DFT results

orthorhombic Rb$_{3}$AuGe$_{4}$ (Pmmn), temperature: 300; PET-OMAD, anharmonic (SCPH), on a structure that the potential relaxed and DFT didn't; vibrational free energy at 300 K by SCPH in a learned potential -70.1 meV per atom; temperature from which it is stable by SCPH in a learned potential 0.0 K
tetragonal Zn$_{2}$SiTe$_{4}$ (I$\bar{4}$2m); r2SCAN+rVV10; theoretical band gap 1.5 eV
Li4Br3Cl (R-3m); r2SCAN+rVV10; density 3.28 g/cm³; energy above competing phases 8 meV/atom; cohesive energy 3.36 eV/atom
cubic ordered Mg$_{0.75}$Zn$_{0.25}$O (Pm$\bar{3}$m); DFT-r2SCAN; energy of formation -2.6 eV per atom
Bi2S2BrCl (Pmn21); PET-MAD-S 1.6+D3(BJ) (machine-learned potential); energy of formation -0.8 eV per atom
tetragonal ordered Mg$_{0.5}$Zn$_{0.5}$Te (P$\bar{4}$m2), +1% isotropic strain within the (001) plane; PBE+D3; mean electron mass 0.12 electron masses
antifluorite Li$_{2}$S; r2SCAN+D3(BJ); mean electron mass 0.39 electron masses
NbV2O7 (R-3m); DFT-r2SCAN; volume 19 Å³ per atom
tetragonal BaCuSi$_{3}$ (I4mm); DFT-r2SCAN; density 4.89 g/cm³; energy above competing phases 75 meV/atom; cohesive energy 4.24 eV/atom; states at Fermi level 0.19 per eV per atom
orthorhombic SrV$_{2}$O$_{6}$ (Pnma); DFT-HSE06; theoretical band gap 4.3 eV
tetragonal CuGaI$_{4}$ (I$\bar{4}$); HSEsol; volume 36 Å³ per atom [experiment: volume 35.91 Å³/atom (diffraction)]
orthorhombic TiFeH$_{4}$ (Cmcm); DFT-r2SCAN; density 4.60 g/cm³; cohesive energy 3.23 eV/atom; states at Fermi level 0.16 per eV per atom
alpha-CsCl (Pm-3m), at 3 GPa; PET-OMAD-S (machine-learned potential) (remark: without LO-TO splitting); top optical phonon 129 cm⁻¹ [experiment: CsCl (Pm-3m): highest zone-centre phonon 101 cm⁻¹ (film, far-infrared transmission)]
rhombohedral NiTcO$_{3}$ (R32); r2SCAN+rVV10; density 6.62 g/cm³; energy above competing phases 30 meV/atom; cohesive energy 5.51 eV/atom
Ba–S center in Al$_{15}$Ga$_{21}$N$_{36}$; HSE06 with charge correction, and PBE+U band edges corrected to HSE06; level above the valence edge 1.486 eV; luminescence energy 2.04 eV
monoclinic Tm$_{3}$Co$_{4}$Ni$_{3}$B$_{2}$ (C2/m); DFT-PBE; density 10.14 g/cm³; states at Fermi level 0.66 per eV per atom